First-principles data

We ran r²SCAN on thallium tetrathiophosphate in Pnma and found that its volume per atom is 28 A^3/atom. Measurements on it find a volume of 26.53 Å³/atom (diffraction).

We ran r2SCAN+rVV10 on Ba2RuZnN in P4/mmm and found that its avg. Bader vol. (Ba) is 26.8 Å³, its avg. Bader vol. (Ru) is 26.9 Å³, its avg. Bader vol. (Zn) is 30.4 Å³ and its avg. Bader vol. (N) is 13.0 Å³.

When In5Ga3As8 in Pmm2 (Pmm2-type order, 54% pairs of dissimilar atoms) is calculated with SevenNet-l3i5 (machine-learned potential), the total energy minus that of the Pmm2 configuration in which 38% of pairs are unlike is -1.591 meV per atom.

When CuGe13Si17P in Pm is calculated with r²SCAN, the volume per atom is 21 A^3/atom.

When BaCo3O6 in C2/m (300 K) is calculated with r2SCAN+U, the median group velocity of heat-carrying phonons along the direction of lowest thermal conductivity is 3.0 km/s and the median relaxation time of heat-carrying phonons along the lowest-κ direction is 21 ps.

We ran r2SCAN+rVV10 on C5H5BrN2 in P21/c and found that its electron band mass is 8.90 m_0.

We ran r²SCAN on Hf3RhC in Cmcm and found that its bulk modulus is 174 GPa.

We ran r²SCAN on LiScTiO4 in Imma and found that its energy above hull (E_hull) is 46 meV per atom, its cohesion energy is 6.37 eV atom⁻¹ and its ρ_calc is 3.44 g/cm³.